Calculated properties

Within MACE-MPA-0 (machine-learned potential), Na [R-3m, no. 166] is found to have a volume of 36.6 Å³/atom. In experiments on Na (Im-3m), the volume is 37.71 Å³/atom (5 K, diffraction).
Within DFT-r2SCAN, orthorhombic OsB2 (+2.4% equibiaxial strain in (010), other strain components zero) is found to have a density of states within about 0.2 eV of the Fermi level of 0.196 states/eV per atom, a Drude plasma energy (mean over directions) of 4.470 eV, a resistivity times mean free path, ρλ (mean over directions) of 15.90 10⁻¹⁶ Ω m², an energy relative to the unstrained cell of 24.81 meV/atom and a mean in-plane stress, positive in tension of 17.02 GPa.
Within DFT-r2SCAN, lithium copper aluminum silicide (Li5Cu9Al2Si4) [P3m1, no. 156] is found to have an energy of formation of -0.18 eV/atom.
Within DFT-PBEsol, Be2C [Fm-3m] (+3% biaxial strain in the (001) plane) is found to have a calculated smallest direct gap of 3.543 eV.
rock salt ScS [Fm-3m, no. 225] (ε_biax = +1% in the (111) plane) was studied in PET-MAD-S 1.6 (machine-learned potential), where its lowest optical phonon at the zone centre (negative if imaginary) equals 316.7 cm⁻¹.
Within DFT-HSE06, GeSiHI [P3m1] is found to have a calculated band gap of 1.59 eV.
CrFe5N2 [C2] was studied in DFT-PBE, where its largest atomic moment equals 2.06 μB, its magnetisation equals 1.29 T and its size of the spin polarisation at Fermi level equals 52 %.
Gallium incorporated on the cobalt sublattice in Fe-Co-Pt-Ni compound Fe2Co2PtNi3 [P4mm, no. 99] (site fraction 1/8) was studied in DFT-PBE, where its density of states within about 0.4 eV of the Fermi level equals 0.854 states/eV per atom, its spin polarisation near the Fermi level equals -51.03 %, its net spin moment of the cell equals 42.59 μB and its largest spin moment on one atom equals 2.923 μB.